Computed values

AuPtPd₃ in P2₁/c, #14; r2SCAN; E_hull: 27 meV/atom; cohesion energy: 4.32 eV per atom; total DOS at the Fermi energy: 1.15 per eV per atom; γ_band: 13.60 mJ/(mol K²); D_calc: 15.24 g/cm3; formation energy with SOC: -0.048 eV per atom
Co₉Sc₂Ca in R-3m, #166; r2SCAN; E_hull: 34 meV/atom; cohesion energy: 4.49 eV per atom; total DOS at the Fermi energy: 0.84 per eV per atom; γ_band: 23.6 mJ/(mol K²); D_calc: 6.65 g/cm3
FeNi5Rh4 in C2/m; r2SCAN; E_hull: 35 meV/atom; cohesion energy: 4.99 eV per atom; total DOS at the Fermi energy: 0.87 per eV per atom; γ_band: 20.4 mJ/(mol K²); D_calc: 10.34 g/cm3
ZnTiHf in P4/mmm, #123; r2SCAN; E_hull: 18 meV/atom; cohesion energy: 4.35 eV per atom; total DOS at the Fermi energy: 0.83 per eV per atom; γ_band: 5.88 mJ/(mol K²); D_calc: 9.06 g/cm3; formation energy with SOC: -0.176 eV per atom
In₂Cs₂Br₅ in Ima2, #46; r2SCAN+rVV10; E_hull: 66 meV/atom; cohesion energy: 2.95 eV per atom; total DOS at the Fermi energy: 0.09 per eV per atom; γ_band: 1.89 mJ/(mol K²); D_calc: 4.07 g/cm3
La₂CaSr in P4mm, #99; r2SCAN; E_hull: 50 meV/atom; cohesion energy: 2.89 eV per atom; total DOS at the Fermi energy: 1.11 per eV per atom; γ_band: 10.44 mJ/(mol K²); D_calc: 3.88 g/cm3
Sn₂AuSr in P2₁/m, #11; r2SCAN; E_hull: 6 meV/atom; cohesion energy: 3.54 eV per atom; total DOS at the Fermi energy: 0.30 per eV per atom; γ_band: 2.80 mJ/(mol K²); D_calc: 7.88 g/cm3; formation energy with SOC: -0.614 eV per atom
In₆MgY₅ in Immm, #71; r2SCAN; E_hull: 51 meV/atom; cohesion energy: 3.60 eV per atom; total DOS at the Fermi energy: 0.56 per eV per atom; γ_band: 15.7 mJ/(mol K²); D_calc: 6.21 g/cm3
RhCo₂W in Amm2, #38; r2SCAN; E_hull: 90 meV/atom; cohesion energy: 5.72 eV per atom; total DOS at the Fermi energy: 0.51 per eV per atom; γ_band: 4.84 mJ/(mol K²); D_calc: 13.37 g/cm3; formation energy with SOC: -0.002 eV per atom
GaNi₄La₂P₃ in P-4m2, #115; r2SCAN; E_hull: 54 meV/atom; cohesion energy: 4.92 eV per atom; total DOS at the Fermi energy: 0.49 per eV per atom; γ_band: 11.6 mJ/(mol K²); D_calc: 7.16 g/cm3
ZrHf in P-6m2, #187; r2SCAN; E_hull: 31 meV/atom; cohesion energy: 6.02 eV per atom; total DOS at the Fermi energy: 0.68 per eV per atom; γ_band: 3.20 mJ/(mol K²); D_calc: 9.77 g/cm3; formation energy with SOC: 0.006 eV per atom
PuSi₂ in I4₁/amd, #141; r2SCAN; E_hull: 21 meV/atom; cohesion energy: 4.78 eV per atom; total DOS at the Fermi energy: 0.47 per eV per atom; γ_band: 3.30 mJ/(mol K²); D_calc: 8.79 g/cm3; formation energy with SOC: -0.573 eV per atom [experiment: density 9.08 g/cm³ (ThSi2 type, X-ray density)]
Rb3Li2F6 in Fmmm; r2SCAN; E_hull: 49 meV/atom; cohesion energy: 3.67 eV per atom; total DOS at the Fermi energy: 0.37 per eV per atom; γ_band: 9.7 mJ/(mol K²); D_calc: 3.59 g/cm3
Sc₄AuTeSe₂ in P2/m, #10; r2SCAN; E_hull: 80 meV/atom; cohesion energy: 4.76 eV per atom; total DOS at the Fermi energy: 0.58 per eV per atom; γ_band: 10.88 mJ/(mol K²); D_calc: 6.25 g/cm3; formation energy with SOC: -1.411 eV per atom
PtCo in Pmma, #51; r2SCAN; E_hull: 4 meV/atom; cohesion energy: 5.34 eV per atom; total DOS at the Fermi energy: 0.66 per eV per atom; γ_band: 3.14 mJ/(mol K²); D_calc: 15.79 g/cm3; formation energy with SOC: -0.123 eV per atom [experiment: PtCo (P4/mmm): density 15.5 g/cm³, formation enthalpy -25 kJ/mol, or -0.13 eV/atom (thermochemical compilation)]
BiBa₅Po₄O₁₅ in C2/m, #12; r2SCAN; E_hull: 0.0 meV/atom; cohesion energy: 4.51 eV per atom; total DOS at the Fermi energy: 0.08 per eV per atom; γ_band: 4.8 mJ/(mol K²); D_calc: 7.71 g/cm3; formation energy with SOC: -1.840 eV per atom